Calculated properties

Calculations on VWO4 (Cmmm) with r2SCAN+U yield a largest atomic magnetic moment of 1.55 Bohr magnetons, a magnetic polarization J of 0.53 T and an energy change from FM to the most stable non-FM ordering of 5 meV per magnetic atom.
With r2SCAN+rVV10, we obtain for MnWO4 (P2/c) a largest atomic magnetic moment of 4.06 Bohr magnetons and a magnetic polarization J of 0.00 T. In the lab, it shows an ordered moment of 4.42 μB (for Mn).
Calculations on KMn4As3 (P4/mmm) with r²SCAN yield a largest atomic magnetic moment of 3.96 Bohr magnetons, a magnetic polarization J of 0.00 T and an energy change from FM to the most stable non-FM ordering of -387.7 meV per magnetic atom.
Calculations on KTcOF3 (Cmcm) with r²SCAN yield a largest atomic magnetic moment of 1.37 Bohr magnetons, a magnetic polarization J of 0.00 T and an energy change from FM to the most stable non-FM ordering of -368 meV per magnetic atom.
Calculations on OsLiO3 (Pnnm) with r²SCAN yield a largest atomic magnetic moment of 1.01 Bohr magnetons, a magnetic polarization J of 0.00 T and an energy change from FM to the most stable non-FM ordering of -176 meV per magnetic atom.
With r²SCAN, we obtain for VLi2Cl4 (Imma) a largest atomic magnetic moment of 2.46 Bohr magnetons, a magnetic polarization J of 0.00 T and an energy change from FM to the most stable non-FM ordering of -16 meV per magnetic atom.
With r2SCAN+U, we obtain for CrZnF6 (R-3) a largest atomic magnetic moment of 1.65 Bohr magnetons, a magnetic polarization J of 0.24 T and an energy change from FM to the most stable non-FM ordering of 1 meV per magnetic atom.
With r²SCAN, we obtain for BaMn2Cu2As3 (P-4m2) a largest atomic magnetic moment of 3.85 Bohr magnetons, a magnetic polarization J of 0.00 T, a Fermi-level spin polarization magnitude of 0.0 % and an energy change from FM to the most stable non-FM ordering of -51 meV per magnetic atom.
With r2SCAN+U, we obtain for Co2O(PO4) (Imma) a largest atomic magnetic moment of 2.48 Bohr magnetons and a magnetic polarization J of 0.68 T.
Calculations on BiSm2 (I4/mmm) with r²SCAN (remark: 4f moments left out) yield a largest atomic magnetic moment of 0.24 Bohr magnetons, a magnetic polarization J of 0.09 T, a Fermi-level spin polarization magnitude of 34 % and an energy change from FM to the most stable non-FM ordering of 9 meV per magnetic atom.
With r2SCAN+rVV10, we obtain for Zn4MnO2N3 (P1) (remark: the magnetic order is undecided) a largest atomic magnetic moment of 1.60 Bohr magnetons, a magnetic polarization J of 0.21 T and an energy change from FM to the most stable non-FM ordering of 0.0 meV per magnetic atom.
With r2SCAN+U, we obtain for CrMn2F6 (C2/m) a largest atomic magnetic moment of 4.22 Bohr magnetons, a magnetic polarization J of 0.61 T and an energy change from FM to the most stable non-FM ordering of -7.6 meV per magnetic atom.
Calculations on Cs2FeSiO4 (Pc) with r2SCAN+U yield a largest atomic magnetic moment of 3.34 Bohr magnetons, a magnetic polarization J of 0.00 T and an energy change from FM to the most stable non-FM ordering of -2 meV per magnetic atom.
Calculations on MnCuSI (P4/nmm) with PBE yield a largest atomic magnetic moment of 3.47 Bohr magnetons, a magnetic polarization J of 0.00 T and an energy change from FM to the most stable non-FM ordering of -546 meV per magnetic atom.
Calculations on MnBa2NaH6 (Fm-3m) with r²SCAN (remark: the magnetic order is undecided) yield a largest atomic magnetic moment of 3.33 Bohr magnetons, a magnetic polarization J of 0.33 T, a Fermi-level spin polarization magnitude of 100 % and an energy change from FM to the most stable non-FM ordering of 2 meV per magnetic atom.
With r2SCAN+rVV10, we obtain for CoSeI (Pmmn) (remark: the magnetic order is undecided) a largest atomic magnetic moment of 0.22 Bohr magnetons, a magnetic polarization J of 0.01 T, a Fermi-level spin polarization magnitude of 30 % and an energy change from FM to the most stable non-FM ordering of 1 meV per magnetic atom.
With r2SCAN+rVV10, we obtain for FeRbF3 (R-3m) a largest atomic magnetic moment of 3.48 Bohr magnetons and a magnetic polarization J of 0.32 T. When FeRbF3 (Pm-3m) is measured, the ordered moment is 4.6 μB (for Fe). When FeRbF3 (phase not stated) is measured, the saturation moment per atom is 0.103 μB (1.46 K, weak spontaneous moment).
Calculations on SrMn2Bi2 (I4/mmm) with r2SCAN+rVV10 yield a largest atomic magnetic moment of 4.22 Bohr magnetons, a magnetic polarization J of 0.00 T and an energy change from FM to the most stable non-FM ordering of -259 meV per magnetic atom.
With PBE, we obtain for CrVF5 (C2/c) a largest atomic magnetic moment of 2.92 Bohr magnetons, a magnetic polarization J of 0.70 T, a Fermi-level spin polarization magnitude of 100 % and an energy change from FM to the most stable non-FM ordering of 9 meV per magnetic atom. In experiments on CrVF5 (C2/c), the saturation moment per atom is 0.123 μB.
Calculations on Pt2Ni3Co3 (R-3m) with PBE yield a largest atomic magnetic moment of 1.87 Bohr magnetons, a magnetic polarization J of 0.99 T, a Fermi-level spin polarization magnitude of 67 % and an energy change from FM to the most stable non-FM ordering of 76 meV per magnetic atom.
Calculations on Ti2O3F (Amm2) with r²SCAN yield a largest atomic magnetic moment of 0.49 Bohr magnetons, a magnetic polarization J of 0.18 T, a Fermi-level spin polarization magnitude of 100 % and an energy change from FM to the most stable non-FM ordering of 16.5 meV per magnetic atom.
With r²SCAN, we obtain for OsSn2 (I4/mcm) a largest atomic magnetic moment of 0.62 Bohr magnetons, a magnetic polarization J of 0.00 T, a Fermi-level spin polarization magnitude of 0.0 % and an energy change from FM to the most stable non-FM ordering of -9.6 meV per magnetic atom.
Calculations on Mn2O3 (R-3) with r2SCAN+U+rVV10 yield a largest atomic magnetic moment of 4.04 Bohr magnetons, a magnetic polarization J of 0.00 T and an energy change from FM to the most stable non-FM ordering of -21 meV per magnetic atom. Measurements on Mn2O3 (Pbca) find an ordered moment of 3.1 μB (for Mn, 2 K, neutron powder diffraction).
Calculations on tetragonal Mn3Ge (I4/mmm) with PBE yield a largest atomic magnetic moment of 2.82 Bohr magnetons, a magnetic polarization J of 0.23 T, a Fermi-level spin polarization magnitude of 63 % and an energy change from FM to the most stable non-FM ordering of -99 meV per magnetic atom. In the lab, it shows an ordered moment of 1.9 μB (D0_22, for Mn, 298 K, composition Mn3.4Ge, site II) and a saturation magnetisation of 0.09 T (D0_22, 298 K).